Computed values

L10 AuCu (P4/mmm), +1.5% biaxial strain in the (001) plane
functional: PET-OMat-S (machine-learned potential)
mean atomic volume: 14.9 Å³ per atom
measured: unstrained AuCu (P4/mmm): volume = 14.39 Å³/atom (diffraction)